Calculated properties

r2SCAN run on Li2La3In4 [C2/m, monoclinic] finished: convex hull distance ΔE_hull = 3 meV per atom, cohesive energy per atom = 3.30 eV per atom, total density of states (TDOS) at E_F = 0.23 per eV per atom, unrenormalised electronic heat capacity coefficient = 4.77 mJ/(mol K²), theoretical density = 5.99 g/cm3
r2SCAN run on Zr2TiNi3PdAs4 [Pm, monoclinic] finished: convex hull distance ΔE_hull = 37 meV per atom, cohesive energy per atom = 4.97 eV per atom, total density of states (TDOS) at E_F = 0.15 per eV per atom, unrenormalised electronic heat capacity coefficient = 3.7 mJ/(mol K²), theoretical density = 7.62 g/cm3
r2SCAN run on SmVO4 [I41/amd] finished: constant-volume heat capacity at 50 K = 18.6 J/(mol K), constant-volume heat capacity at 100 K = 51.6 J/(mol K), constant-volume heat capacity at 200 K = 91.2 J/(mol K), constant-volume heat capacity at 298 K = 111.6 J/(mol K), constant-volume heat capacity at 600 K = 136.2 J/(mol K), constant-volume heat capacity at 1000 K = 144.0 J/(mol K)
r2SCAN run on ZrCuSi2 [I4/mmm, tetragonal] finished: convex hull distance ΔE_hull = 89 meV per atom, cohesive energy per atom = 5.20 eV per atom, total density of states (TDOS) at E_F = 0.29 per eV per atom, unrenormalised electronic heat capacity coefficient = 2.76 mJ/(mol K²), theoretical density = 5.65 g/cm3
r2SCAN run on Nb6CoRu [Pm-3, cubic] finished: convex hull distance ΔE_hull = 41 meV per atom, cohesive energy per atom = 6.33 eV per atom, total density of states (TDOS) at E_F = 0.69 per eV per atom, unrenormalised electronic heat capacity coefficient = 12.96 mJ/(mol K²), theoretical density = 8.93 g/cm3
r2SCAN run on B33 HfPt finished: convex hull distance ΔE_hull = 0.0 meV per atom, cohesive energy per atom = 7.24 eV per atom, total density of states (TDOS) at E_F = 0.40 per eV per atom, unrenormalised electronic heat capacity coefficient = 1.88 mJ/(mol K²), theoretical density = 16.63 g/cm3, energy of formation including the spin-orbit interaction = -1.218 eV per atom; vs expt.: formation enthalpy -226 kJ/mol (experimental value quoted from Gachon et al.)
r2SCAN run on Y3ZrRh4 [P4/mmm] finished: convex hull distance ΔE_hull = 8 meV per atom, cohesive energy per atom = 5.84 eV per atom, total density of states (TDOS) at E_F = 0.50 per eV per atom, unrenormalised electronic heat capacity coefficient = 9.44 mJ/(mol K²), theoretical density = 8.23 g/cm3
r2SCAN run on Ba8RhPt2Au [P2/m] finished: convex hull distance ΔE_hull = 1 meV per atom, cohesive energy per atom = 3.61 eV per atom, total density of states (TDOS) at E_F = 0.35 per eV per atom, unrenormalised electronic heat capacity coefficient = 9.8 mJ/(mol K²), theoretical density = 5.60 g/cm3, energy of formation including the spin-orbit interaction = -0.540 eV per atom
r2SCAN run on RuIrF6 [P312, trigonal] finished: vibrational entropy S_vib at T = 50 K = 12.0 J/(mol K), vibrational entropy S_vib at T = 100 K = 44.8 J/(mol K), vibrational entropy S_vib at T = 200 K = 113.6 J/(mol K), vibrational entropy S_vib at T = 298 K = 172.0 J/(mol K), vibrational entropy S_vib at T = 600 K = 295.2 J/(mol K), vibrational entropy S_vib at T = 1000 K = 393.6 J/(mol K)
PBEsol+DMFT run on WVS4 [Pmma, orthorhombic], free-standing 2D crystal, 2-layer stack finished: γ_el = 7.716 mJ/(mol K²)
PBEsol+DMFT run on PdAgO2 [Pmmm, orthorhombic], +2% (001) biaxial strain finished: γ_el = 3.520 mJ/(mol K²)
r2SCAN run on BaIr4Si4 [I4/m, tetragonal] finished: convex hull distance ΔE_hull = 30 meV per atom, cohesive energy per atom = 6.29 eV per atom, total density of states (TDOS) at E_F = 0.37 per eV per atom, unrenormalised electronic heat capacity coefficient = 7.74 mJ/(mol K²), theoretical density = 10.66 g/cm3, energy of formation including the spin-orbit interaction = -0.808 eV per atom